Within PET-OMAD-S+D3(BJ) (machine-learned potential), alpha-carbon tetrafluoride (external pressure of 4 GPa) is found to have a cell volume per atom of 10.4 Å3/atom. In the lab, CF4 (C2/c) at ambient pressure shows a volume of 13.28 Å³/atom (diffraction).

Within r2SCAN meta-GGA, Cu2GaBTe2Se2 [C2] is found to have a cell volume per atom of 21.9 Å3/atom.

Within DFT (PBEsol), InAl3P3As [Pmm2] is found to have a cell volume per atom of 22.2 Å3/atom.

chalcopyrite cadmium silicon phosphide was studied in SevenNet-l3i5+D3(BJ) (machine-learned potential), where its cell volume per atom equals 20.9 Å3/atom.

CoTe5 [P2/m, No. 10] was studied in DFT (PBEsol), where its cell volume per atom equals 27.3 Å3/atom.

Ta2NbV3Mn6 [Cmmm, No. 65] was studied in DFT (PBEsol) (remark: doubtful: it relaxed to a cell whose proportions differ from the given one's by over 8%), where its cell volume per atom equals 12.7 Å3/atom.

BaPbTi2O6 [Amm2, No. 38] was studied in SCAN, where its cell volume per atom equals 12.6 Å3/atom.

Hf2IrCo3 [R-3m, No. 166] was studied in r2SCAN meta-GGA (remark: doubtful: the cells may be in different spin or electronic states, so their differences needn't come from the stated change), where its cell volume per atom equals 14.6 Å3/atom.

YCuPbS3 [P21/m, No. 11] was studied in r2SCAN meta-GGA, where its cell volume per atom equals 21.7 Å3/atom.

Within r²SCAN+rVV10, HfSbSiSe6 [P-1] is found to have a cell volume per atom of 26.9 Å3/atom.

Within DFT (PBEsol), Mn2Co3Si [Cmmm, No. 65] (under biaxial strain of -1.5% in the (001) plane) is found to have a cell volume per atom of 10.8 Å3/atom.

Within r2SCAN meta-GGA, BaSrPt2Al12 [I4/mmm, No. 139] is found to have a cell volume per atom of 20.3 Å3/atom.

Within SevenNet-l3i5 (machine-learned potential), Hf3Co2Ni2Si5 [Pmm2] (at 12 GPa) is found to have a cell volume per atom of 14.5 Å3/atom.

Cu2NiO3 [Pmmn] was studied in r2SCAN meta-GGA, where its cell volume per atom equals 9.8 Å3/atom.

Within DFT (PBEsol), LaCoP [I41md, No. 109] (under biaxial strain of -0.8% in the (001) plane) is found to have a cell volume per atom of 18.0 Å3/atom.

Within PET-OMat-S (machine-learned potential), Y2AsTe [R-3m] is found to have a cell volume per atom of 27.0 Å3/atom.

NiZn2Al6 [P-62m, No. 189] was studied in r2SCAN meta-GGA, where its cell volume per atom equals 15.0 Å3/atom.

Within r2SCAN meta-GGA, Hf6Ni16Si7 [Fm-3m] is found to have a cell volume per atom of 12.5 Å3/atom.

Ba12Cu6Al [Im-3, No. 204] was studied in r2SCAN meta-GGA, where its cell volume per atom equals 39.5 Å3/atom.

Cs4Ag2BiSb [Amm2, No. 38] was studied in r²SCAN+rVV10, where its cell volume per atom equals 41.7 Å3/atom.

lead metaborate (PbB2O4) [Pbcn, No. 60] was studied in r2SCAN meta-GGA, where its cell volume per atom equals 12.5 Å3/atom.

Within r2SCAN meta-GGA, Zr3Ti3Sn2Pb [P-62m, No. 189] is found to have a cell volume per atom of 21.1 Å3/atom.

Na3PoF [Pm-3m] was studied in r2SCAN meta-GGA, where its cell volume per atom equals 21.4 Å3/atom.

Ag12In3Sn [P4/mmm, No. 123] was studied in r2SCAN meta-GGA, where its cell volume per atom equals 18.5 Å3/atom.